Calculated properties

formula; symmetry; system; method; result; measured
GaP; -; O-on-P substitution neighboring a Mg-on-Ga substitution; r2SCAN meta-GGA; "transition level ε(0/−1) measured from the VBM 1.35 eV; transition level ε(−1/−2) measured from the VBM 1.56 eV"; -
CuPd5Fe4; P4/mmm, no. 123; -; r2SCAN meta-GGA; "volume magnetization μ_0M 1.22 T; P(E_F) -61 %"; -
BaCaCdSb2; Cmc21; +2% uniaxial strain along [100]; r2SCAN meta-GGA; theoretical min. direct gap 0.709 eV; -
BiTeAt; P3m1; -; r²SCAN+rVV10; "mean Bader effective charge Q_B of Bi 0.83 e; mean Bader effective charge Q_B of Te -0.45 e; mean Bader effective charge Q_B of At -0.37 e"; -
Ga6Pt9Ca2; P6/mmm, no. 191; -; r2SCAN meta-GGA; "main component V_zz of the EFG tensor at Ca 1.19 ×10²¹ V/m²; η_Q(Ca) 0.00; unsigned quadrupole coupling constant (QCC) of Ca 1.18 MHz; highest Ca NQR frequency 0.252 MHz"; -
Ba3GaAs3; Pnma; -; r²SCAN+rVV10; "electron density-of-states effective mass 1.1 m₀; effective density of states at the conduction band edge at 300 K 3e+19 cm^-3; energy separation to the next conduction band 0.11 eV; hole eff. mass 1.5 m₀; DOS effective mass m*_DOS (holes) 2.3 m₀; valence band effective density of states N_v at 300 K 8.5e+19 cm^-3"; -
IrLaSiC; P4/nmm, no. 129; -; HSE06 hybrid DFT; minimum optical phonon frequency ω_min at the Γ point (imaginary modes negative) 82.43 cm⁻¹; -
Ag3Rh(PO4)2; C2/m; -; r²SCAN with spin–orbit coupling; "σ/τ (undoped, best-conducting axis, 900 K) 0.00089 ×10¹⁸ per Ω m s; undoped conductivity-to-relaxation-time ratio in the second most conductive principal direction at 900 K 0.00044 ×10¹⁸ per Ω m s; σ_3/τ (undoped, 900 K) 0.00026 ×10¹⁸ per Ω m s"; -
HfTl2Se3; P21/m, no. 11; (10-1) face, Tl-terminated, with Se beneath; r²SCAN+rVV10; average surface stress (f_xx + f_yy)/2 (positive in tension) 0.2 N/m; -
C5H7N3O2; P-1; -; r²SCAN+rVV10; average volume per atom 9 Å³/atom; volume = 9.54 Å³/atom (293 K, diffraction)
Sc2Ba3H2O5; I4/mmm, no. 139; -; r2SCAN meta-GGA; "u_rms of H along c at 298 K 0.170 Å; H RMS displacement ⊥ c at 298 K 0.183 Å"; -
MgB9N; R-3m, no. 166; -; r2SCAN meta-GGA; "linear thermal expansion coefficient α_a at 300 K 3.6 ppm/K; α_b (300 K) 3.6 ppm/K; lattice thermal expansion coefficient (1/c)(dc/dT) at 300 K 5.9 ppm/K"; -
Nb4CsBr11; Pmma, no. 51; -; HSE06 hybrid DFT; "theoretical direct gap E_g^dir 1.14 eV; theoretical E_g^SOC 1.08 eV"; -
IrSi2O6; P-1, no. 2; -; r²SCAN+rVV10; "modulus of rigidity (G) 29 GPa; Young's modulus E 76 GPa"; -
BeCdSe2; Pna21, no. 33; antisite Cd on the Se sublattice, site 4a at 0.05 0.6 0.66; r²SCAN with HSE06 band edges; "no. of unpaired electrons for defect charge +2 0.00; no. of unpaired electrons for defect charge +1 1; no. of unpaired electrons for defect charge 0 0.00; no. of unpaired electrons for defect charge -1 1"; -
GaO; Imm2, no. 44; -; r2SCAN meta-GGA; "Raman shift Δν̃ of the most intense peak 346 cm⁻¹; area fraction of the most intense Raman line in per cent 42; Raman efficiency (strongest line) 130 ×10⁻⁹ per cm per sr; Raman efficiency summed over all modes 320 ×10⁻⁹ per cm per sr; average high-frequency dielectric constant ε_∞ 4.10"; -
Zn2OS; Pmmn; -; r2SCAN meta-GGA; average volume per atom 14 Å³/atom; -
tetragonal InGaP2(100) [zincblende (110)]/pyrochlore Lu2Sn2O7(110) stack; -; -; r²SCAN+rVV10; "work of separation 0.946 J m-2; shortest interfacial contact distance 1.63 Å; interface dipole Δ 0.762 eV"; -
HfRu6Al5; Immm; -; r2SCAN meta-GGA; "Drude plasma frequency 4.47 eV; Fermi velocity v_F (rms) 3.66 ×10⁵ m/s; product of resistivity and mean free path 10.2 ×10⁻¹⁶ Ω m²; ω_p,min 3.90 eV; max. plasma freq. 4.85 eV; ρλ product along the best axis 9.25 ×10⁻¹⁶ Ω m²"; -
CaRbBr3; Pnma, no. 62; at 300 K; r²SCAN+rVV10; "phonon thermal conductivity along the a axis 0.69 W m-1 K-1; lattice thermal conductivity along the b axis 0.69 W m-1 K-1; c-axis lattice thermal conductivity 0.58 W m-1 K-1"; -
FeP2O7; C2/m; -; r²SCAN+U shifted to the HSE06 gap; "theoretical excess of the optical onset over the energy gap 0.07 eV; direct absorption onset at α = 10 μm⁻¹ 3.50 eV; direct optical absorption coefficient α at λ = 589 nm 1.3 per μm; photovoltaic efficiency limit of a 0.5 μm film from direct optical transitions 19.7 %"; -
LaTaN3; C2/m; -; r2SCAN meta-GGA; theoretical minimum direct band gap with spin-orbit coupling 1.39 eV; -
MgAg4Au5; P4/mmm; -; r2SCAN meta-GGA; "main component V_zz of the EFG tensor at Mg 0.14 ×10²¹ V/m²; η_Q(Mg) 0.00; unsigned quadrupole coupling constant (QCC) of Mg 0.690 MHz; highest Mg NQR frequency 0.207 MHz"; -
Sc2YS3; P-3m1, no. 164; -; r2SCAN meta-GGA; average volume per atom 19 Å³/atom; -